Computed values

| formula | symmetry | case | functional | result | experiment |
|---|---|---|---|---|---|
| Y2NiRu3 | R-3m | - | r2SCAN+DMFT at 600 K with a fixed double counting | magnetic-ion share of the DMFT DOS at the gap edge where that share is smaller (0 if gapless or if a wide band sets the gap) 0.00 %; electronic heat capacity coefficient by DMFT 7.86 mJ/(mol K²) | - |
| Ta3Al2C | P4132 | - | PBEsol+DMFT at 600 K with a fixed double counting | magnetic-ion share of the DMFT DOS at the gap edge where that share is smaller (0 if gapless or if a wide band sets the gap) 0.00 %; electronic heat capacity coefficient by DMFT 3.90 mJ/(mol K²) | - |
| MnCu3 | I4/mmm | - | DFT-r2SCAN | energy above hull (E_hull) 25 meV atom⁻¹; E_coh 3.75 eV atom⁻¹; N(EF) 0.26 per eV per atom; unrenormalized Sommerfeld coefficient γ0 2.44 mJ/(mol K²); mass density 8.25 g/cm^3 | - |
| RuB2 (ruthenium diboride) | Pmmn | shear strain of +1.5% between the [001] and [100] directions | PBEsol+DMFT | electronic specific heat coefficient Cel/T 1.458 mJ/(mol K²) | RuB2 (Pmmn): Sommerfeld coefficient 1.65 mJ/(mol K²) (from 0.085 to 3 K, from the heat capacity, on a polycrystal) |
| NbFePt3 | C2/c | - | DFT-r2SCAN | energy above hull (E_hull) 55 meV atom⁻¹; E_coh 6.17 eV atom⁻¹; N(EF) 0.57 per eV per atom; unrenormalized Sommerfeld coefficient γ0 6.65 mJ/(mol K²); mass density 16.08 g/cm^3; formation energy with SOC -0.526 eV atom⁻¹ | - |
| Sc4Rh2PtGa | R-3m | - | DFT-r2SCAN | energy above hull (E_hull) 54 meV atom⁻¹; E_coh 5.44 eV atom⁻¹; N(EF) 0.47 per eV per atom; unrenormalized Sommerfeld coefficient γ0 8.80 mJ/(mol K²); mass density 7.76 g/cm^3; formation energy with SOC -0.996 eV atom⁻¹ | - |
| Na4Ga3Si3O12Br sodalite | - | - | DFT-r2SCAN | lattice vibrational entropy at 50 K 44 J/(mol K); lattice vibrational entropy at 100 K 138 J/(mol K); lattice vibrational entropy at 200 K 322 J/(mol K); lattice vibrational entropy at 298 K 472 J/(mol K); lattice vibrational entropy at 600 K 798 J/(mol K); lattice vibrational entropy at 1000 K 1072 J/(mol K) | - |
| Na2AgPbF6 | R3 | - | DFT-r2SCAN | energy above hull (E_hull) 65 meV atom⁻¹; E_coh 3.61 eV atom⁻¹; N(EF) 0.28 per eV per atom; unrenormalized Sommerfeld coefficient γ0 6.5 mJ/(mol K²); mass density 5.17 g/cm^3; formation energy with SOC -2.267 eV atom⁻¹ | - |
| Sr2NiSb2 | C2/m | - | r2SCAN+rVV10 | energy above hull (E_hull) 76 meV atom⁻¹; E_coh 3.75 eV atom⁻¹; N(EF) 0.49 per eV per atom; unrenormalized Sommerfeld coefficient γ0 5.75 mJ/(mol K²); mass density 5.51 g/cm^3; formation energy with SOC -0.871 eV atom⁻¹ | - |
| ordered Sn0.75Si0.25O2 | Cmmm | - | DFT-PBEsol | frequency of the lowest Γ-point optical mode (negative values denote imaginary frequencies) 118.3 cm^-1; average linear CTE at room temperature 3.955 10⁻⁶/K; Grüneisen constant γ at room temperature 0.911; isobaric heat capacity Cp at room temperature 53.97 J/(mol K); entropy (298.15 K) 48.21 J/(mol K) | - |
| La2Rh3Ge | R-3m | - | PBEsol+DMFT | electronic specific heat coefficient Cel/T 7.632 mJ/(mol K²) | - |
| La2Ni4AuSb3 | P-4m2 | - | PBEsol+DMFT | electronic specific heat coefficient Cel/T 12.92 mJ/(mol K²) | - |